DFT results

* orthorhombic YbIrSb (space group Pnma): r2SCAN ⟨q_Bader⟩(Yb) 1.47 e, ⟨q_Bader⟩(Ir) -1.46 e, ⟨q_Bader⟩(Sb) -0.02 e
* rhombohedral LaCr₄Se₈ (space group R-3m): r2SCAN E_form -1.06 eV per atom
* Heusler Co₂TiSi: rVV10 magnetic moment per atom 0.50 μB per atom; vs measured: saturation moment per atom 0.49 μB (L2_1 Heusler, 5 K, SQUID magnetometry)
* triclinic C₃₁H₁₆BF₁₃N₂ (space group P1): r²SCAN+rVV10 shifted to the HSE06 gap principal refractive index at 589 nm (31° from b) 1.69, n (λ = 589 nm, E at 51° to c) 2.14, refractive index for 589 nm light polarised at an angle of 35° to the a-axis 5.12
* orthorhombic Ca₂Cu₂Sn (space group Immm): r2SCAN calcium 3d density of states at the Fermi energy per eV per calcium atom 0.30, copper 3d density of states at the Fermi energy per eV per copper atom 0.047, tin 5s density of states at the Fermi energy per eV per tin atom 0.022, tin 5p density of states at the Fermi energy per eV per tin atom 0.20
* monoclinic Li₅OsO₆ (space group C2/m): r²SCAN shifted to the HSE06 gap zero-frequency electronic refractive index 2.83, electronic contribution to the dielectric constant 8.02, zero-frequency electronic birefringence Δn(0) 0.741, Δn(589 nm) 2.214, lowest photon energy with direct absorption coefficient α_dir ≥ 1 μm⁻¹ 1.46 eV, theoretical blueshift of the absorption onset from the bandgap 0.09 eV
* tetragonal PtIn₂ (space group I4/mcm): HSE06 theoretical VBM–CBM gap 0.00 eV
* monoclinic ScInS₃ (space group P2₁/m), electron carriers: r²SCAN + spin-orbit coupling peak relaxation-time-normalized power factor at room temperature 14 ×10¹⁰ W/(m K² s), peak relaxation-time-normalized power factor at 600 K 34 ×10¹⁰ W/(m K² s), peak relaxation-time-normalized power factor at 900 K 48 ×10¹⁰ W/(m K² s)